First-principles data

Calculations on the 121Sb Mössbauer spectrum of Cs4CuSb2Br12 (space group C2/m) with r2SCAN+rVV10 yield a Sb IS vs. InSb of -7.28 mm/s, a Sb quadrupole coupling constant of 1.51 mm/s, an EFG Vzz (Sb) of -3.44 ×10²¹ V/m² and a (Vxx − Vyy)/Vzz at the Sb site of 0.46.

Calculations on PrTeCl (space group P4/nmm) with r2SCAN+rVV10 yield an EFG Vzz (Te) of -9.36 ×10²¹ V/m², a (Vxx − Vyy)/Vzz at the Te site of 0.00, an EFG Vzz (Cl) of 5.04 ×10²¹ V/m², a (Vxx − Vyy)/Vzz at the Cl site of 0.00, a size of the Cl NMR quadrupolar coupling CQ of 9.96 MHz and a maximum chlorine nuclear quadrupole resonance (NQR) frequency of 4.98 MHz.

With PET-OMat-S (machine-learned potential), we obtain for Sc3NiIn2 (space group P4/mmm) a ΔEf of -0.48 eV/atom.

With r²SCAN, we obtain for La6Sb3Se2S (space group C2/m) (under uniaxial strain of -3% in the [010] direction) a density of states N(E) averaged over approximately EF ± 0.4 eV of 0.434 states/eV per atom, a strain energy of 14.97 meV per atom and a longitudinal stress in uniaxial tension (+) or compression (−) of -5.380 GPa.

With HSE06 + SOC, we obtain for valence-band holes in AlTaO4 (space group C2/m) a maximum PF/τ at 300 K of 13 ×10¹⁰ W/(m K² s), a maximum PF/τ at 600 K of 25 ×10¹⁰ W/(m K² s) and a maximum PF/τ at 900 K of 30 ×10¹⁰ W/(m K² s).

Calculations on LaScNi2Ga2 (space group P-3m1) with GGA-PBEsol yield a min. optical phonon freq. at Γ (imag. as negative) of 76.99 cm-1, a phonon contribution to the basal-plane electrical resistivity at 300 K of 52.03 μΩ cm, a c-axis electron-phonon resistivity at 300 K of 67.08 μΩ cm, a λ of 0.634 and an electronic mean free path ℓ at 300 K of 3.113 nm.

Calculations on LiMg(SO4)F (space group P-1) with r2SCAN shifted to the HSE06 gap yield a refractive index at 589 nm in a direction 34° from the b axis of 1.54, a refractive index along c* at a wavelength of 589 nm of 1.54 and a refractive index for 589 nm light polarised at an angle of 26° to the a-axis of 1.55.

Calculations on ZnBeSe2 (space group Pmn2_1) with r²SCAN yield an electron Fröhlich parameter αe of 0.579, an electron polaron stabilization energy of 24 meV, an electron effective mass including polaronic renormalisation of 0.40 m₀, a hole Fröhlich coupling constant of 0.783, a hole polaron stabilization energy of 33 meV and a ⟨ħω_LO⟩ of 42 meV.

Calculations on UH4C8O6 (space group P-1) with HSE06 yield a computed band gap of 3.26 eV.

With r²SCAN, we obtain for cubic GaV4S8 a volume per atom of 17.6 Å³/atom. In experiments on GaV4S8 (F-43m), the volume is 17.34 Å³/atom (diffraction).

With r2SCAN+rVV10, we obtain for CsLiCeS3 (space group P2_1/m) a C46 of 5.3 GPa.

With PBEsol+DMFT at 600 K, we obtain for V2SiO4 (space group Fd-3m) (double counting: following, bands: pbesol, kelvin: 600) a magnetic-ion character at the poorer band edge in DMFT, set to 0 if gapless or if a wide band determines the gap of 92 %.